Calculated properties

HfCrGe in P-62m was studied in r2SCAN, where its abs(CQ) for Cr equals 2.27 MHz and its highest-frequency Cr NQR line equals 1.13 MHz.
CuCo2Ni in I-4m2 was studied in rMS-RPBEl, where its electronic density of states near the Fermi level (within about 0.2 eV) equals 0.891 states/eV per atom, its Fermi-surface average of vF equals 2.741 10⁵ m/s, its spin polarization around the Fermi energy equals -67.98 % and its maximum atom-resolved spin moment equals 1.930 μB.
rhombohedral AuBi₂Sb in R-3m, #166 was studied in N12, where its electronic density of states near the Fermi level (within about 0.4 eV) equals 0.470 states/eV per atom.
monoclinic FeF₄ in P2₁/c, #14 (temp. 300 K) was studied in r²SCAN+U+rVV10, where its κL,a equals 1.6 W/mK, its κL along b equals 3.3 W/mK and its LTC along the c-axis equals 4.2 W/mK.
Within r2SCAN, Li2CeAs2 in P-3m1 is found to have a bulk modulus K of 52 GPa.
Within r²SCAN with HSE06 band edges, a native oxygen interstitial (Oᵢ) in hexagonal InAlO₃ in P6₃/mmc, #194 (in the growth environment that most promotes this defect) (remark: further charges may be stable) is found to have a defect formation energy at mid-gap of 3.35 eV.
ilmenite AgSbO₃ was studied in r²SCAN+SOC (remark: The undoped crystal's own electrons and holes change the coefficient by 10 μV/K or more up to 10¹⁹ per cm³ at 600 K and up to 10²⁰ at 900 K, and the second set's often at heavier doping and lower temperature too. Those values, of which some even have their sign reversed, hang on the gap, and on giving electrons and holes the same relaxation time. r2SCAN usually makes a gap too narrow. HSE06 gives these bands a gap of 1.79 eV), where its Seebeck coefficient α at 600 K without doping equals -400 μV K⁻¹ and its Seebeck coefficient α at 900 K without doping equals -275 μV K⁻¹.
tetragonal Cr₂CoGa₂ in I4/mmm, #139 was studied in BEEF-vdW, where its largest atomic magnetic moment equals 1.37 μB, its saturation magnetization equals 0.00 T, its abs(P(EF)) equals 0.00 % and its magnetic energy difference ΔE = E_other − EFM (lowest-energy other order) equals -15 meV per magnetic atom.
Within r2SCAN, orthorhombic Sc₄GaCSb in Cmcm, #63 is found to have a density of states at the Fermi level of 0.095 per eV per atom.
monoclinic In₂Se₂S in C2/m, #12 (temp. 600 K) was studied in r²SCAN+rVV10, where its median phonon MFP for thermal transport equals 15 nm, its median vg of heat-carrying phonons equals 1.7 km s⁻¹ and its median lifetime of heat-carrying phonons equals 7.4 ps.
Within r²SCAN+U, triclinic AgCrO₄ in P-1, #2 is found to have a formation energy per atom of -1.1 eV atom⁻¹.
tetragonal LiFeAs in P4/nmm, #129 was studied in r2SCAN, where its formation energy per atom equals -0.5 eV atom⁻¹.
The fluorine vacancy (V_F) in orthorhombic BaSbO₂F in Cmcm, #63 was studied in r²SCAN with HSE06 band edges (remark: further charges may be stable), where its (+1/0) thermodynamic transition level above the valence band edge equals 2.89 eV and its donor ionization energy (+1/0) equals 1.12 eV.
Within r²SCAN+SOC, holes in tetragonal Ba₃Y₂O₆ in I4/mmm, #139 is found to have a Seebeck coefficient S at T = 300 K and doping concentration 1e+18 cm⁻³ of 580 μV K⁻¹, a Seebeck coefficient S at T = 300 K and doping concentration 1e+19 cm⁻³ of 382 μV K⁻¹, a Seebeck coefficient S at T = 300 K and doping concentration 1e+20 cm⁻³ of 188 μV K⁻¹ and a Seebeck coefficient S at T = 300 K and doping concentration 1e+21 cm⁻³ of 91 μV K⁻¹.
In the lab, unstrained ScNbO4 (monoclinic wolframite-type, P2/c) shows a band gap of 4.8 eV (powder, UV-vis diffuse reflectance). tetragonal ScNbO₄ in P-4m2, #115 (in the YNbO₄ lattice) was studied in PBEsol+DMFT, where its calculated bandgap energy equals 3.1 eV.
Measurements on Au3In (Pmmn) at ambient pressure find a volume of 17.98 Å³/atom (diffraction). Au3In in Pmmn (at 9 GPa) was studied in PBEsol, where its V/N equals 17 Å3/atom.
monoclinic La₂IrGe₂ in C2/m, #12 was studied in r2SCAN, where its NN Ir–Ge separation equals 2.52 Å, its NN La–Ir separation equals 3.07 Å and its NN La–Ge separation equals 3.14 Å.
Within r²SCAN+rVV10, orthorhombic La₂Te₄SeS in Amm2, #38 is found to have an rms vibrational amplitude of lanthanum along a single axis at T = 0 K of 0.037 Å, an rms vibrational amplitude of tellurium along a single axis at T = 0 K of 0.039 Å, an rms vibrational amplitude of selenium along a single axis at T = 0 K of 0.042 Å and an rms vibrational amplitude of sulfur along a single axis at T = 0 K of 0.055 Å.
Within r²SCAN+rVV10, HfZr3S8 in R-3m is found to have a NN Hf–S separation of 2.54 Å and a NN Zr–S separation of 2.56 Å.
Ti4MnN2 in Cmcm was studied in r2SCAN, where its V/N equals 12 Å3/atom.
Within an optimally tuned hybrid (PBE-based, with a spin-orbit correction), orthorhombic BaAcAgTe₃ in Pnma, #62 is found to have a calculated difference between the minimum direct gap and the fundamental gap with the optimally tuned hybrid functional of 0.00 eV.
Holes in triclinic Ba₃SrSi₈O₈N₈ in P1, #1 was studied in r²SCAN+SOC, where its Seebeck coefficient S at T = 300 K and doping concentration 1e+18 cm⁻³ equals 608 μV K⁻¹, its Seebeck coefficient S at T = 300 K and doping concentration 1e+19 cm⁻³ equals 410 μV K⁻¹, its Seebeck coefficient S at T = 300 K and doping concentration 1e+20 cm⁻³ equals 214 μV K⁻¹ and its Seebeck coefficient S at T = 300 K and doping concentration 1e+21 cm⁻³ equals 65 μV K⁻¹.
Within PBEsol, the (11-20) face of trigonal In₃GaAs₄ in P3m1, #156 (10.5 Å thick) is found to have an E_surf of 0.5 J/m².
monoclinic ZnIn₂Se₂S₂ in C2, #5 (temp. 300 K) was studied in r²SCAN+rVV10, where its phonon frequency at 50% of cumulative κ_lat (grain size 100 nm) equals 43 cm^-1 and its phonon frequency at 90% of cumulative κ_lat (grain size 100 nm) equals 84 cm^-1.
Within r²SCAN with HSE06 band edges, a vanadium substitutional on uranium in orthorhombic PbUO₂(SeO₃)₂ in Pmc2₁, #26 (remark: further charges may be stable) is found to have a (+3/0) thermodynamic transition level above the valence band edge of 0.65 eV, a (+3/0) thermodynamic transition level below the conduction band edge of 2.90 eV, an acceptor ionization energy (0/-1) of 1.17 eV and a (0/-1) thermodynamic transition level below the conduction band edge of 2.38 eV.
Within HSE06, orthorhombic Ba₂MnP₂ in Ibam, #72 is found to have a calculated bandgap energy of 1.3 eV.
Holes in tetragonal Mg₂SeS in P-4m2, #115 was studied in HSE06+SOC, where its (S²σ/τ)_max at T = 300 K equals 31 ×10¹⁰ W/(m K² s), its (S²σ/τ)_max at T = 600 K equals 64 ×10¹⁰ W/(m K² s) and its (S²σ/τ)_max at T = 900 K equals 82 ×10¹⁰ W/(m K² s).
C9H27Si3Sn in R32 was studied in r²SCAN+rVV10, where its Bader volume averaged over Sn sites equals 33.9 Å3, its Bader volume averaged over Si sites equals 9.5 Å3, its Bader volume averaged over C sites equals 14.4 Å3 and its Bader volume averaged over H sites equals 7.8 Å3.
Within AK13, half-Heusler NbIrSn is found to have a conduction-band effective mass of 0.24 mₑ.
Pt7Mn4 in P-1 was studied in PBEsol+DMFT (remark: not the ground state), where its largest long-lived d-shell local moment in the paramagnetic state equals 3.973 μB and its maximum equal-time d-shell moment equals 4.072 μB.
Within LDA, orthorhombic HfTi₄N₆ in Cmcm, #63 is found to have a formation energy per atom of -2.0 eV atom⁻¹.
trigonal KScPuBr₆ in P-31c, #163 was studied in r²SCAN+rVV10 shifted to the HSE06 gap, where its calculated absorption onset relative to the band gap equals 0.02 eV, its E_onset (direct absorption, α = 10/μm) equals 1.04 eV, its direct optical absorption coefficient α at λ = 589 nm equals 0.00 per μm and its theoretical maximum power conversion efficiency of a 0.5 μm thick solar cell from direct absorption equals 22.7 %.